Calculated properties

| Crystal | Space group | Case | Theory | Remark | Heat of formation [eV per atom] | experiment |
|---|---|---|---|---|---|---|
| NbMoS4 | R3m | 2 + 2 superlattice | rVV10 | - | -1.1 | - |
| C-type Nd₂O₃ | - | - | r2SCANh | - | -3.6 | Nd2O3 (P-3m1): formation enthalpy = -1808 kJ/mol, or -3.748 eV/atom (powder, 298 K, solution calorimetry) |
| Cd2Hg2ZnTe5 | Cm | - | DFT (r2SCAN) | - | -0.4 | - |
| HfTe₂ | P3̄m1 | - | vdW-DF3-opt2 | - | -0.8 | - |
| LaAlS₃ | Pnma | - | DFT (r2SCAN) | - | -1.9 | - |
| GeSe₂ | P4₂/nmc | - | HSEsol | - | -0.3 | GeSe2 (phase not stated): formation enthalpy = -93.2 kJ/mol (298.15 K) |
| VFe | Pm3̄m | - | DFT (r2SCAN) | - | -0.1 | - |
| Sn₂SiO₆ | P4₂22 | - | r2SCAN+rVV10 | - | -2.1 | - |
| Ti₄GaSbN₂ | P6̄m2 | - | DFT (r2SCAN) | - | -1.2 | - |
| PbS₃ | P2₁/m | - | DFT (r2SCAN) | - | -0.2 | - |
| CdSnS₃ | Pnma | - | vdW-DF2 | - | -0.4 | - |
| AsI₃ | R3̄ | - | SCAN | it relaxed far from the starting structure | -0.2 | formation enthalpy = -58 kJ/mol, or -0.15 eV/atom (298 K) |
| LaNiIrSnP | P4/nmm | - | DFT (r2SCAN) | - | -0.9 | - |
| K₂CuAs | Cmcm | - | hybrid DFT (HSE06) | - | -0.4 | - |
| Sc3WRu4 | P4/mmm | - | DFT-LDA | - | -0.5 | - |
| RaSrBiAsO₆ | R3 | - | SCAN | doubtful: it includes the strain energy of another functional's geometry | -2.1 | - |